- PtSe2Br6 (P-1): HSE06 calculated band-gap energy 2.42 eV
- GaKOS (Pmc2_1): HSE06 calculated band-gap energy 3.73 eV
- VYB4 (Pbam): r2SCAN calculated band-gap energy 0.00 eV
- Cd2MgSe3 (P3m1): HSE06@PBE calculated band-gap energy 1.87 eV
- AlMnLi4O6 (C2): HSE06 calculated band-gap energy 0.00 eV
- Cu2K3Cl6 (Immm): HSE06 calculated band-gap energy 0.00 eV
- Al4In3AuBa2 (P-4m2): r2SCAN calculated band-gap energy 0.00 eV
- PuCe3Na3S8 (R-3m): r2SCAN+rVV10 calculated band-gap energy 0.00 eV
- inverse perovskite Ba3GeO (Pnma), +3.6% shear strain between [001] and [100]: HSE06 calculated band-gap energy 0.64 eV; vs measured: Ba3GeO (Pnma): optical gap = 0.58 eV (at an unstated temperature, by diffuse reflectance, on a polycrystal)
- PdPtAl2 (P4/mmm): TM calculated band-gap energy 0.00 eV
- ordered Cs0.5Rb0.5Br (P-6m2), 1 + 1 superlattice: r2SCAN calculated band-gap energy 4.55 eV
- AlZnP2N5 (Cm): HSE06 calculated band-gap energy 3.94 eV